MnP-type NiSi (Pnma) | r2SCAN | lattice parameter a 5.122 Å | lattice parameter b 3.343 Å | c 5.558 Å | D_calc 6.056 g cm⁻³ | mean NN distance 2.263 Å | shortest Ni–neighbor distance in the first coordination shell 2.263 Å [measured: a = 5.173, b = 3.338, c = 5.605 Å (diffraction, on the paper's own axes), density 5.93 g/cm³]
brownmillerite Ca2Al2O5 | HSE06 | lattice parameter a 14.38 Å | lattice parameter b 5.414 Å | c 5.235 Å | D_calc 3.490 g cm⁻³ | mean NN distance 1.924 Å | shortest O–neighbor distance in the first coordination shell 1.747 Å [measured: a = 14.469 Å (powder, Rietveld refinement, on the paper's own axes), density 3480 kg/m³ (orthorhombic, prepared at 2500 MPa, X-ray density)]
BaMg2P2 (I4/mmm) | r2SCAN | lattice parameter a 4.231 Å | c 13.42 Å | D_calc 3.425 g cm⁻³ | mean NN distance 2.768 Å
BaPd2S4 (P21/m), (001) biaxial strain, ε = +1.6% | r2SCAN | lattice parameter a 6.860 Å | lattice parameter b 6.926 Å | c 7.119 Å | D_calc 4.996 g cm⁻³ | mean NN distance 2.384 Å | shortest Pd–neighbor distance in the first coordination shell 2.338 Å
chalcopyrite AgInSe2 (I-42d) | HSE06 | lattice parameter a 6.168 Å | c 11.895 Å [measured: a = 6.102, c = 11.69 Å (chalcopyrite, 298 K)]
HfCrN (P4/nmm), +2% uniaxial strain along [001] | r2SCAN | lattice parameter a 3.091 Å | c 7.514 Å | D_calc 11.31 g cm⁻³ | mean NN distance 2.152 Å | shortest Cr–neighbor distance in the first coordination shell 2.129 Å | longest Cr bond length in the first coordination shell 2.129 Å
IrRh (R-3m) | r2SCAN | lattice parameter a 2.703 Å | c 13.22 Å | D_calc 17.56 g cm⁻³ | mean NN distance 2.701 Å | average distance between Ir and its 12 nearest neighbours 2.702 Å
full-Heusler Ni2HfSn (Fm-3m) | r2SCAN | lattice parameter a 6.227 Å [measured: a = 6.24 Å (diffraction)]
CsCl-type VRu | r2SCAN | lattice parameter a 2.986 Å | D_calc 9.479 g cm⁻³ | mean NN distance 2.586 Å [measured: a = 3 Å (diffraction)]
C15 RbBi2 | PBEsol | lattice parameter a 9.493 Å | D_calc 7.819 g cm⁻³ | mean NN distance 3.549 Å [measured: a = 9.609 Å (C15)]
Mg3Zr2TiN6 (C2/m) | r2SCAN | lattice parameter a 5.454 Å | lattice parameter b 9.455 Å | c 5.395 Å | D_calc 4.907 g cm⁻³ | mean NN distance 2.163 Å | conventional unit cell angle β 109.6 degrees
LiSrAl3N4 (P-1) | PBEsol | lattice parameter a 5.832 Å | lattice parameter b 7.465 Å | c 9.912 Å | angle between the b and c axes 83.57 degrees | lattice angle γ 79.57 degrees
GaAlBN3 (P21), point defect Ge_B, on 1 of 6 sublattice sites | r2SCAN | lattice parameter a 5.164 Å | lattice parameter b 4.849 Å | c 5.177 Å | avg. dopant–NN distance (4 neighbors) 1.885 Å | relative variation of the volume per atom 4.137 %
LaLuAsBi (R3m), (0001) biaxial strain, ε = +3% | r2SCAN | lattice parameter a 4.489 Å | c 20.97 Å | D_calc 8.139 g cm⁻³ | mean NN distance 3.055 Å | shortest Bi–neighbor distance in the first coordination shell 3.122 Å | longest Bi bond length in the first coordination shell 3.298 Å
TiCoSi (P-62m) | r2SCAN | lattice parameter a 5.971 Å | c 3.705 Å | D_calc 5.875 g cm⁻³ | mean NN distance 2.398 Å | shortest Si–neighbor distance in the first coordination shell 2.310 Å | longest Si bond length in the first coordination shell 2.602 Å
1T-HfTe2, (0001) biaxial strain, ε = -1.2% | r2SCAN+D3(BJ) | lattice parameter a 3.918 Å | c 6.803 Å | D_calc 7.964 g cm⁻³ | mean NN distance 2.868 Å | shortest Hf–neighbor distance in the first coordination shell 2.868 Å | longest Hf bond length in the first coordination shell 2.868 Å [measured: unstrained HfTe2 (hexagonal, P-3m1): a = 3.95, c = 6.66 Å]
MgB4 (Pnma) | PBEsol | lattice parameter a 5.436 Å | lattice parameter b 4.380 Å | c 7.418 Å [measured: a = 5.464, b = 4.428, c = 7.472 Å (diffraction, on the paper's own axes)]
La2Ag3CuAl4 (C222) | r2SCAN | lattice parameter a 6.264 Å | lattice parameter b 6.265 Å | c 10.59 Å
Y2AuIn8 (Cmmm), Zr substituting for Y, 1 in 6 | PBEsol | lattice parameter a 6.567 Å | lattice parameter b 6.578 Å | c 11.98 Å | avg. dopant–NN distance (13 neighbors) 3.243 Å | relative variation of the volume per atom -0.989 %
α-TiAu, point defect Ru_Ti, on 1 of 16 sublattice sites | r2SCAN | lattice parameter a 3.327 Å | c 6.059 Å | avg. dopant–NN distance (14 neighbors) 2.982 Å | relative variation of the volume per atom -0.361 %
scheelite-type BaWO4, (001) biaxial strain, ε = +3% | r2SCAN | lattice parameter a 5.813 Å | c 12.31 Å | D_calc 6.147 g cm⁻³ | mean NN distance 1.944 Å | shortest Ba–neighbor distance in the first coordination shell 2.729 Å | longest Ba bond length in the first coordination shell 2.888 Å [measured: unstrained BaWO4 (H0_4 type, tetragonal, I41/a): a = 5.6, c = 12.639 Å (X-ray diffraction); unstrained BaWO4 (tetragonal, I41/a): density 6.35 g/cm³]
vacancy-ordered double perovskite Rb2SnBr6 | PBE | lattice parameter a 11.008 Å [measured: a = 10.678 Å (powder X-ray diffraction)]
Sc2Ag2Cu2InGa (P-4m2) | r2SCAN (remark: doubtful: the k-mesh, or the interpolation on it, may be too coarse) | lattice parameter a 4.554 Å | c 6.510 Å
CH4N2Se (P-421m) | HSE06+D3 | lattice parameter a 6.237 Å | c 5.708 Å | D_calc 1.840 g cm⁻³ | mean NN distance 1.159 Å | shortest Se–neighbor distance in the first coordination shell 1.861 Å | longest Se bond length in the first coordination shell 1.861 Å
MnPt7 (Cmmm) | PBEsol | lattice parameter a 5.479 Å | lattice parameter b 11.08 Å | c 3.893 Å | D_calc 19.96 g cm⁻³ | mean NN distance 2.715 Å | shortest Pt–neighbor distance in the first coordination shell 2.696 Å
SrCaPt4Sb4 (P4mm), (001) biaxial strain, ε = +4.5% | r2SCAN | lattice parameter a 4.891 Å | c 9.942 Å | D_calc 9.738 g cm⁻³ | mean NN distance 2.818 Å | shortest Sb–neighbor distance in the first coordination shell 2.612 Å | longest Sb bond length in the first coordination shell 2.735 Å
BaIrP (P213), C substituting for P, 1 in 16 | r2SCAN | lattice parameter a 6.473 Å | avg. dopant–NN distance (3 neighbors) 2.044 Å | relative variation of the volume per atom -1.302 %
Ba2CuPd3Zn4 (C222), +1% uniaxial strain along [100] | r2SCAN | lattice parameter a 6.667 Å | lattice parameter b 10.10 Å | c 6.216 Å | D_calc 7.295 g cm⁻³ | mean NN distance 2.707 Å | shortest Pd–neighbor distance in the first coordination shell 2.545 Å
FrNbOBr4 (C2) | r2SCAN | lattice parameter a 13.43 Å | lattice parameter b 4.143 Å | c 8.636 Å
In2Ga2SSe3 (P1) | r2SCAN+D3(BJ) | lattice parameter a 3.820 Å | lattice parameter b 6.664 Å | c 16.91 Å
As4Te3 (R-3m), -1.6% biaxial strain in the (0001) plane | r2SCAN | lattice parameter a 3.931 Å | c 41.88 Å | D_calc 6.066 g cm⁻³ | mean NN distance 2.761 Å | shortest Te–neighbor distance in the first coordination shell 2.796 Å | longest Te bond length in the first coordination shell 2.964 Å
stannite-type Cu2CdSnS4, point defect Ru_Sn, on 1 of 4 sublattice sites | HSE06 | lattice parameter a 5.589 Å | c 10.78 Å | avg. dopant–NN distance (4 neighbors) 2.238 Å | relative variation of the volume per atom -2.202 %